Simulation summary

plutonium (space group Fddd) by LDA+SOC (remark: doubtful: it relaxed to a cell whose proportions differ from the given one's by over 8%) => atomic volume 16.7 Å³/atom; vs lab value: Pu (P21/m): volume 20.04 Å³/atom (diffraction)
CuNbF<sub>6</sub> (copper niobium fluoride) (space group Fm-3m) by r2SCAN meta-GGA => atomic volume 16.8 Å³/atom
intermetallic Rh<sub>8</sub>Co (space group I4/mmm), 4 GPa by PET-OMat-S (machine-learned potential) => atomic volume 13.5 Å³/atom
cesium hexafluoroscandate (space group Fm-3m) by DFT-LDA => atomic volume 20.7 Å³/atom
SrCuGe (strontium copper germanide) (space group P-6m2) by PET-OMat-S (machine-learned potential) => atomic volume 23.7 Å³/atom
Cd<sub>2</sub>Hg<sub>2</sub>STe<sub>3</sub> (space group P3m1) by r²SCAN+D4+SOC => atomic volume 32.3 Å³/atom
intermetallic VCu (space group P4/nmm), 16 GPa by CHGNet 0.3.0 (machine-learned potential) => atomic volume 11.7 Å³/atom
intermetallic Ta<sub>4</sub>CoCuAl<sub>4</sub> (space group Amm2) by HSE06 hybrid DFT => atomic volume 15.4 Å³/atom
Mn2CrGa (space group P4/mmm) by r2SCAN meta-GGA => atomic volume 14.5 Å³/atom
ScZrP2 (space group R-3m), +2.4% uniaxial strain along [0001] by SG4 => atomic volume 18.0 Å³/atom
HfSnSe<sub>2</sub>Te<sub>2</sub> (space group P-3m1), uniaxial strain ε = -1.2% along [0001] by r²SCAN+D3(BJ) => atomic volume 28.1 Å³/atom
La(SeO<sub>3</sub>)F (space group P2<sub>1</sub>/m) by r2SCAN meta-GGA => atomic volume 19.5 Å³/atom